Crystal  Space group  Case  Functional  Remark  Result  measured
Ag2AuSb  I4/mmm, No. 139  -  DFT-r2SCAN  -  density of states at the Fermi energy including spin-orbit interaction 0.34 per eV per atom  -
Yb2PdGe6  Amm2, No. 38  -  DFT-r2SCAN  -  Yb 5d partial density of states at the Fermi level per eV per Yb atom 0.35; Yb 4f partial density of states at the Fermi level per eV per Yb atom 1.38; Pd 4d partial density of states at the Fermi level per eV per Pd atom 0.20; Ge 4s partial density of states at the Fermi level per eV per Ge atom 0.026; Ge 4p partial density of states at the Fermi level per eV per Ge atom 0.29  -
Cu3MoO6  Ia-3, No. 206  -  DFT-r2SCAN  -  volume per atom 10.8 Å^3/atom  -
P63/mmc Ru(10-10) on R-3m KBiS2(10-14)  -  -  r2SCAN+rVV10  -  minimum atom–atom distance between film and substrate 2.26 Å  -
C19H15BrN2O  P-1, No. 2  -  r2SCAN+rVV10 shifted to the HSE06 gap  -  real part of the refractive index at 589 nm with the electric field 21° off the b axis 1.70; 589 nm refractive index along an indicatrix axis inclined at 40° to a 2.02; n at 589 nm along the indicatrix axis 30° from the crystallographic c axis 2.38  -
Rb2Te5  C2/m, No. 12  -  DFT-PBEsol  without LO-TO splitting  ω_max(Γ) 148 cm^-1  -
Mg3CoCl8  R-3m, No. 166  -  r2SCAN+U+rVV10  -  convex hull distance ΔE_hull 2 meV per atom; crystallographic density Dx 2.64 g/cm^3  -
RbTiIO6  P312  -  DFT-r2SCAN  -  mean net atomic charge of Rb from Bader analysis 0.92 e; mean net atomic charge of Ti from Bader analysis 2.35 e; mean net atomic charge of I from Bader analysis 3.62 e; mean net atomic charge of O from Bader analysis -1.15 e  -
CoCr(BO3)2  R-3, No. 148  -  r2SCAN+U  -  bulk modulus 203 GPa  -
P42/mnm RuO2(101) on P-3m1 Nd2O2Se(0001), fit 2  -  -  r2SCAN+rVV10 with HSE06 band edges  this method failed a lab check: a barrier's change between two metals on one substrate; 4f levels left out  electron injection barrier 2.05 eV; hole injection barrier 0.931 eV  -
rutile-type ZrO2  P42/mnm  -  DFT-r2SCAN  -  volume per atom 12.9 Å^3/atom  ZrO2 (P21/c): volume 11.88 Å³/atom (diffraction)
La8GeBi3Te4  R-3m  -  r2SCAN+rVV10  -  bulk modulus B0 57 GPa  -
Nd2BiN  P4/nmm, No. 129  -  r2SCAN+rVV10  -  density of states at the Fermi energy including spin-orbit interaction 0.11 per eV per atom  -
chalcopyrite BeSiAs2  I-42d  interstitial Si, in the growth that favours it most  r2SCAN with HSE06 band edges  -  defect formation energy with EF halfway between the VBM and CBM 4.60 eV  -
Zn7Sb  P-6m2  -  DFT-HSE06  -  volume per atom 17.8 Å^3/atom  -
anatase TiO2  -  -  HSE06+BSE  -  Eb^exc of the direct-exciton ground state 0.360 eV; E_opt (first bright exciton) 3.674 eV; threshold energy for strong absorption (10 per micrometer) 3.525 eV; reflectance (589 nm) 19.20 %; refractive index n (λ = 589 nm) 2.560  refractive index 2.554 (anatase, at 589 nm); TiO2 (I41/amd): exciton binding 0.18 eV (for the direct exciton, relative to the direct gap, at 20 K, by photoemission and ellipsometry, on an n-doped single crystal)
Ag3VTe4  P-43m, No. 215  -  DFT-r2SCAN  -  harmonic mean of the directional hole effective masses 0.467 m0  -
Hf4PdPt3Ge4  P-43m, No. 215  -  DFT-PBEsol  -  min. optical phonon freq. at Γ (imag. as negative) 96.20 cm^-1; birefringence (ne − no) 0.000  -
C20H30N8O8  P-1, No. 2  -  DFT-HSE06  -  calculated direct band gap 3.20 eV; calculated Eg (with SOC) 3.12 eV  -
La3NiSi3  Imm2, No. 44  -  DFT-r2SCAN  -  minimum nickel–silicon bond distance d_min 2.27 Å; smallest silicon–silicon separation d_min 2.51 Å; minimum lanthanum–nickel bond distance d_min 3.03 Å; minimum lanthanum–silicon bond distance d_min 3.13 Å  -
Nb5InC2  Immm, No. 71  (103)-oriented surface  DFT-r2SCAN  -  work function Φ 4.60 eV  -
GdRuSi  P4/nmm, No. 129  -  DFT-r2SCAN  -  absorption cross section per unit volume of a small sphere in water from 400 to 700 nm 17 μm²/μm³; absorption cross section per unit volume of a small sphere in water from 700 to 1350 nm 6.7 μm²/μm³  -
MnIr2Al4  R-3m, No. 166  (0001)-oriented surface, film thickness 6.7 Å  DFT-HSE06  -  work function Φ 3.91 eV  -
BaLu2O4  Pnma, No. 62  barium interstitial  r2SCAN with HSE06 band edges  further charges may be stable  unpaired-electron count n_unp at a net charge of +2 0.00; unpaired-electron count n_unp at a net charge of +1 1  -
K3AuSe13  P2/c, No. 13  -  r2SCAN+rVV10  -  smallest selenium–selenium separation d_min 2.35 Å; minimum gold–selenium bond distance d_min 2.48 Å; minimum potassium–selenium bond distance d_min 3.24 Å  -
MgZn2Cl6  C2/m, No. 12  -2.25% (001) biaxial strain  r2SCAN+rVV10  -  length of lattice vector a 15.18 Å; lattice parameter b 3.484 Å; cell length c 7.310 Å; crystallographic density Dx 3.242 g/cm^3; average nearest-neighbor distance ⟨dNN⟩ 2.449 Å; distance from zinc to the closest atom in its first coordination shell 2.438 Å  -
Sr3ScP3  Pnma, No. 62  -  r2SCAN+rVV10  -  shear modulus 26.3 GPa; tensile modulus 66.5 GPa; negative ratio of transverse to axial strain 0.26; crystallographic density Dx 3.44 g/cm^3; bulk modulus 45.8 GPa; universal anisotropy factor AU 0.24  -
Ca2PdV2O8  C2/m, No. 12  -  DFT-HSE06  -  calculated direct band gap 3.67 eV; calculated Eg (with SOC) 3.48 eV  -
Li2HOCl  P4mm, No. 99  -  optB88-vdW  -  calculated band gap 5.18 eV  -
beta-PbF2  -  (331)-oriented surface, F-terminated, with Pb beneath  DFT-r2SCAN  -  surface formation energy 0.28 J m-2  -
NaLiGa3  Cmcm  -  DFT-r2SCAN  -  heat of formation -0.24 eV atom⁻¹  -
Ba2CuFeO3S  P4/nmm  -  DFT-PBEsol  -  D(E) averaged from about 0.4 eV below to about 0.4 eV above EF 0.388 states/eV per atom; spin polarisation near the Fermi level -65.36 %; largest single-site spin moment (m_max) 3.558 μ_B  -